{"compound": "Pb₃OF₄", "space_group": "Imm2", "method": "DFT-r2SCAN", "ΔH_f [eV atom⁻¹]": -2.16}
{"compound": "NbTaK₂O₆", "space_group": "Amm2", "system": "neutral oxygen self-interstitial (Oᵢ), periodic cell with 30 atoms", "method": "DFT-r2SCAN", "largest displacement magnitude among host-lattice atoms [Å]": 0.700}
{"compound": "Ra2Pd2Ag", "space_group": "Immm", "method": "PBEsol with the coupling to phonons", "electronic heat capacity coefficient γ_el [mJ/(mol K²)]": 6.57}
{"compound": "Zn₂MgO₃ (010)", "space_group": "Imm2", "system": "19.4 Å thick", "method": "LAK", "computed lowest direct bandgap [eV]": 2.233, "experimental value": "Zn2MgO3 (alloy, P63mc): band gap = 3.99 eV (film, optical transmission)"}
{"compound": "HfSrTl₂S₄", "space_group": "C2/c", "method": "DFT-HSE06", "computed energy band gap [eV]": 2.06}
{"compound": "BiLiSe₂", "space_group": "P3̄m1", "method": "an optimally tuned hybrid with spin-orbit coupling", "computed energy band gap [eV]": 0.94}
{"compound": "NbSiC₂", "space_group": "P4̄m2", "method": "optB88-vdW", "remark": "doubtful: it includes the strain energy of another functional's geometry", "ΔH_f [eV atom⁻¹]": 0.02}
{"compound": "AlB₂N₂P", "space_group": "I4̄m2", "method": "DFT-PBEsol", "electron effective mass [mₑ]": 0.33}
{"compound": "Ag₂Te₃", "space_group": "C2/c", "method": "DFT-HSE06", "computed minimum direct band gap [eV]": 0.90}
{"compound": "AlZn", "space_group": "P4/nmm", "method": "DFT-r2SCAN", "bulk resistivity at room temperature [μΩ-cm]": 4.0}
{"compound": "ordered InSe₀.₇₅S₀.₂₅", "space_group": "P3m1", "system": "with +1% equibiaxial strain applied parallel to (0001)", "method": "PBE+D3(BJ)", "unit-cell edge length a [Å]": 4.035, "c [Å]": 16.50}
{"compound": "double perovskite InLiK₂F₆", "method": "PBE0", "computed energy band gap [eV]": 8.58}
{"compound": "Ta2O5", "space_group": "Cmmm", "system": "(110) surface, 11.1 Å film", "method": "HSE06@PBE", "computed energy band gap [eV]": 4.24, "experimental value": "bulk Ta2O5 (phase not stated): band gap = 3.9 eV"}
{"compound": "B1 BaTe", "method": "G₀W₀@r²SCAN (with r²SCAN's spin-orbit coupling added)", "computed spin-orbit-corrected G0W0 minimum direct gap [eV]": 3.16, "computed minimum direct gap minus fundamental gap from G0W0 with spin-orbit coupling [eV]": 0.40}
{"compound": "Nb₂WO₁₂Se₂ (001)", "space_group": "C2", "method": "HSE06, with the vacuum from r²SCAN+rVV10", "surface ionization energy (HSE06) [eV]": 7.49, "electron affinity χ of the lowest-energy surface calculated with HSE06 [eV]": 2.80}
{"compound": "SnO", "system": "2D slab, biaxial strain ε_∥ = -1.6%", "method": "DFT-PBEsol", "E_vac − E_CBM [eV]": 3.09}